* V2Hf2C3N (C2/m): PET-OMAD-S (machine-learned potential) volume 10 Å³ per atom
* Nb3Ni2 (P63/mmc): hybrid DFT (HSE06) volume 16 Å³ per atom
* MnFeB (Fmmm): revTPSS volume 9 Å³ per atom
* KPI4 (C2): r²SCAN+rVV10 volume 41 Å³ per atom
* YNiC2 (Amm2): revTPSS volume 12 Å³ per atom
* Ni2IO6 (C2): r²SCAN+U volume 10 Å³ per atom
* HfSc2CaO6 (R-3): hybrid DFT (HSE06) volume 14 Å³ per atom
* TiSi3O8 (Pmmm): rigid-ion Morse (force field) volume 9 Å³ per atom
* BiHfSb (P4/nmm), 1/1 superlattice: DFT (r2SCAN) volume 26 Å³ per atom
* MgY3C (Pm-3m): DFT (r2SCAN) volume 25 Å³ per atom
* AlSn2Bi (R-3m): r²SCAN+rVV10 volume 27 Å³ per atom
* 1T-hafnium diselenide, [11-20] axis strained uniaxially by -2.4%: PET-OMAD-S+D3(BJ) (machine-learned potential) volume 22 Å³ per atom
* GaTm5Te4 (C2/m): DFT (r2SCAN) volume 28 Å³ per atom
* PtCoCl6 (C2/c): r²SCAN+U+rVV10 volume 23 Å³ per atom
* strontium oxide (SrO) (P4/nmm): rVV10 volume 17 Å³ per atom; vs experiment: SrO (Fm-3m): volume 17.19 Å³/atom (298 K, diffraction)
* C26H30Cl2F2N4O2Pd (P-1): r²SCAN+rVV10 volume 9 Å³ per atom
* ZnHg3S3Se (R3m): DFT (r2SCAN) volume 25 Å³ per atom
* SnMnO4 (Cmmm): r²SCAN+U volume 11 Å³ per atom
* Ga5U3 (Cmcm): DFT (r2SCAN) volume 21 Å³ per atom; vs experiment: volume 20.88 Å³/atom (diffraction)
* TaPd3 (Pmmn): DFT (LDA) volume 15 Å³ per atom; vs experiment: TaPd3 (I4/mmm): volume 15.01 Å³/atom (diffraction)
* 3C-gallium phosphide: hybrid DFT (HSE06) volume 20 Å³ per atom; vs experiment: volume 20.24 Å³/atom (diffraction)
* Cr2K3P3S12 (P21/c): optB86b-vdW (remark: it relaxed far from the starting structure) volume 25 Å³ per atom; vs experiment: volume 25.68 Å³/atom (diffraction)
* CoIrLu2 (P4/mmm), 5 GPa: CHGNet 0.3.0 (machine-learned potential) volume 17 Å³ per atom
* CoRhMnGe (Fm-3m), random solid solution: DFT (r2SCAN) volume 13 Å³ per atom